DFT results

silver hexafluorotitanate (P-31m), valence-band holes
functional: r2SCAN + SOC
remark: The holes are so heavy that they may hop rather than move in bands, which the calculation assumes
Seebeck coefficient S at T = 600 K and doping concentration 1e+18 cm⁻³: 902 μV/K
Seebeck coefficient S at T = 600 K and doping concentration 1e+19 cm⁻³: 704 μV/K
Seebeck coefficient S at T = 600 K and doping concentration 1e+20 cm⁻³: 505 μV/K
Seebeck coefficient S at T = 600 K and doping concentration 1e+21 cm⁻³: 306 μV/K

C$_{20}$H$_{22}$Ag$_{2}$F$_{12}$O$_{4}$S$_{4}$ (P-1)
functional: r2SCAN+rVV10
modulus of rigidity (G): 5.9 GPa
E: 15.5 GPa
Poisson's coefficient ν: 0.31
calculated density: 2.16 g cm⁻³
bulk modulus B: 12.9 GPa
universal anisotropy: 0.97

Ru2Si3 (Pbcn)
functional: BEEF-vdW
unit cell dimension a: 11.128 Å
unit-cell edge length b: 9.011 Å
cell parameter along the c axis: 5.568 Å
experiment: a = 10.991, b = 8.905, c = 5.495 Å (diffraction, on the paper's own axes)

HfScTi$_{4}$ (P-6)
functional: r2SCAN
E$_{f}$: 0.04 eV atom⁻¹

Y2InAl (P4/mmm)
functional: r2SCAN
partial DOS of Y 4d states at E$_{F}$ per eV and Y atom: 0.57
partial DOS of In 5s states at E$_{F}$ per eV and In atom: 0.046
partial DOS of In 5p states at E$_{F}$ per eV and In atom: 0.17
partial DOS of Al 3p states at E$_{F}$ per eV and Al atom: 0.14

F$_{6}$GaInMn (P312), (0001)-plane biaxial strain: +1.5%
functional: AM05
largest local magnetic moment (spin contribution): 4.613 μ_B
E(ε) − E(0): 2.198 meV/atom
⟨σ$_{∥}$⟩ (tension positive): 1.375 GPa

α-aluminium oxide (R-3c)
functional: strained cells' levels (r2SCAN, without spin-orbit coupling)
hole deformation potential Ξ$_{h}$: 2.5 eV

cubic Na$_{2}$Se(111) on top of rhombohedral ZnPtF$_{6}$(01-12)
functional: r2SCAN+rVV10 with HSE06 band edges
VBO (Na$_{2}$Se − ZnPtF$_{6}$): 3.26 eV
CBO (Na$_{2}$Se − ZnPtF$_{6}$): 1.94 eV